Calculated properties

Compound, Symmetry, System, Theory, Remark, Result, measured
triclinic BaAg2SnSe3S, "P1, no. 1", -, r²SCAN+rVV10 and r²SCAN, -, Fröhlich coupling constant α for electrons 0.990; polaron binding energy for electrons 18 meV; polaron effective mass m*_p (electron) 0.32 m_e; α_h 1.18; polaron binding energy E_p (holes) 21 meV; hole polaron effective mass 0.48 m_e, -
monazite-type yttrium phosphate, -, conduction electrons, HSE06 + spin-orbit coupling, -, (PF/τ)_max (300 K) 8.9 ×10¹⁰ W/(m K² s); (PF/τ)_max (600 K) 20 ×10¹⁰ W/(m K² s); (PF/τ)_max (900 K) 25 ×10¹⁰ W/(m K² s), -
cubic VMnFeMg, "F-43m, no. 216", -, PBEsol+DMFT, -, long-time d-shell moment in the paramagnet (maximum over sites) 2.875 μ_B; instantaneous d-shell moment (maximum over sites) 3.209 μ_B, -
amorphous antimony-tellurium (46 at.% Sb and 54 at.% Te), -, -, r²SCAN with HSE06's shift, a learned potential made the glass, index of refraction at 1550 nm 5.329, -
tetragonal CsRbGeBr4, "I4mm, no. 107", -, r²SCAN+rVV10, -, 4p-projected electron count per Ge site in the occupied bands 1.7; 4p-projected electron count per Br site in the occupied bands 5.5; Br 4p-band center vs. VBM (occupied states) -2.87 eV, -
monoclinic La6CoCu2, "P21/c, no. 14", -, r2SCAN, -, mean La Bader volume 30.8 Å^3; mean Co Bader volume 22.8 Å^3; mean Cu Bader volume 30.5 Å^3, -
cubic silicon (Si), "Ia-3, no. 206", -, r2SCAN, doubtful: two programs disagree under PBEsol, mean coefficient of linear thermal expansion at T = 300 K 2.817 10⁻⁶/K, Si (Fd-3m): linear thermal expansion coefficient = 2.6 10⁻⁶/K (300 K)
La2MnTiO6, P21/c, -, PBEsol+DMFT at 600 K, -, "smaller of the magnetic-ion shares of the valence and conduction band edge states in DMFT, taken as 0 when no gap exists or a wide band sets it 0.00 %", -